Computed values

Task: estimate the GGA-PBE result for HfWO5 (C2/c).
Answer: density 5.89 g/cm³ and cohesive energy 7.00 eV/atom

Task: estimate the r²SCAN result for Tc2OsC (P3m1).
Answer: energy of formation -0.06 eV/atom

In experiments on Li2CO3 (C2/c), the volume is 9.73 Å³/atom (diffraction).
Q: What does r²SCAN give for Li2CO3 (C2)?
A: The volume is 11.0 Å³/atom.

Q: What does PBE+D3(BJ) give for a sheet of MoTe2 (P21/m) (1 layer)?
A: The cleavage energy is 0.59 J/m2.

Q: What does phonons at Γ and the response to a field (r²SCAN) give for ZnGa2P4 (P2_1) (temperature: 300, bands: hse06, carriers: holes, doping: 19)?
A: The static permittivity, as AMSET was given it is 11.2 and the polar phonon's effective energy is 38 meV.

Q: What does PET-MAD-S 1.6 (machine-learned potential) give for Ta2WN3 (P-6m2)?
A: The volume is 10.5 Å³/atom.

Task: estimate the r²SCAN result for Li7NiMo2O10 (P-1).
Answer: computed band gap 0.97 eV

Q: What does r²SCAN+D4 give for Ge2Te3I4 (P-3m1)?
A: The mean electron mass is 0.24 m_e.

Task: estimate the r²SCAN result for Ag2Cd (R-3m).
Answer: density of states within about 0.2 eV of the Fermi level 0.266 states/eV per atom, Drude plasma energy (mean over directions) 8.254 eV, Drude plasma energy (in the basal plane) 8.050 eV, Drude plasma energy (along c) 8.648 eV, resistivity times mean free path, ρλ (mean over directions) 10.20 10⁻¹⁶ Ω m² and resistivity times mean free path, ρλ (in the basal plane) 10.35 10⁻¹⁶ Ω m²

As measured, WP2 (C2/m) has a volume of 14.60 Å³/atom (diffraction).
Task: estimate the r²SCAN result for WP2 (tungsten diphosphide) (C2/m).
Answer: volume 14.7 Å³/atom

When Mg2SiO4 (forsterite, Pnma) is measured, the band gap is 8.7 eV (300 K, normal-incidence specular reflectance).
Task: estimate the GGA-PBEsol result for Mg2SiO4 (dimagnesium silicate) (Fd-3m).
Answer: computed band gap 4.93 eV

Q: What does r²SCAN+rVV10 give for Tl2Cu2SnTe4 (Ibam) (NM calculation)?
A: The density is 7.26 g/cm³, the cohesive energy is 3.13 eV/atom and the states at Fermi level is 0.23 per eV per atom.

Task: estimate the r²SCAN result for Mn2Fe2Pt4B (P4/mmm).
Answer: net moment 0.00 μB/atom

Q: What does r²SCAN+U give for NaCuMnO4 (P21/m) (remark: the magnetic order is undecided)?
A: The net moment is 0.14 μB/atom.

Task: estimate the self-consistent phonons (a learned potential corrected by r²SCAN, on DFT's structure as the potential relaxed it when warm) result for Cu2ScInO4 (R-3m) (temperature: 300).
Answer: lowest static frequency in the superlattice at 300 K by SCPH in a potential corrected to r2SCAN 25 cm⁻¹, static frequency of the softest mode that doubles the cell at 300 K by SCPH in a potential corrected to r2SCAN 25 cm⁻¹, static frequency of the lowest optical mode at Γ at 300 K by SCPH in a potential corrected to r2SCAN 44 cm⁻¹, static frequency of the lowest optical mode at Γ, if it's polar, at 300 K by SCPH in a potential corrected to r2SCAN 44 cm⁻¹, anharmonicity σ at 300 K by SCPH in a potential corrected to r2SCAN 0.23 and volume at 300 K by SCPH in a potential corrected to r2SCAN 13.29 Å³ per atom

Task: estimate the GGA-PBEsol result for O1-lithium titanium disulfide.
Answer: energy of formation -1.53 eV/atom

Q: What does r²SCAN+rVV10 with independent particles and HSE06's gap, at long wavelengths give for ordered In0.5Ga0.5Se (R3m)?
A: The long-wave birefringence by independent particles is 0.089 and the long-wave refractive index by independent particles is 2.73.

Q: What does r²SCAN give for BaSr3Nb2Mo2O12 (P222)?
A: The largest atomic moment is 1.17 μB, the magnetisation is 0.00 T and the lead of parallel spins over the best other order is -288 meV per magnetic atom.

Q: What does r²SCAN give for HfZrH2 (Pmmm)?
A: The energy of formation is -0.47 eV/atom.

As measured, Ni2B (I4/mcm) has a bulk modulus of 236.8 GPa (powder, high-pressure X-ray diffraction).
Task: estimate the GGA-PBE result for Ni2B (dinickel boride) (I4/mcm).
Answer: bulk modulus 252 GPa

Task: estimate the GGA-PBE result for CoZn (Pm-3m).
Answer: density 8.65 g/cm³, energy above competing phases 98 meV/atom, cohesive energy 3.02 eV/atom and states at Fermi level 1.75 per eV per atom

Task: estimate the GGA-PBEsol result for BaCaPd (I4mm).
Answer: density 4.96 g/cm³ and states at Fermi level 0.31 per eV per atom

When Na3WN3 (Cc) is measured, the volume is 15.37 Å³/atom (293 K, diffraction).
Q: What does r²SCAN give for Na3WN3 (Cc)?
A: The volume is 15.2 Å³/atom.

Q: What does r²SCAN give for KNaTiO3 (I4mm) (remark: without LO-TO splitting)?
A: The top optical phonon is 810 cm-1.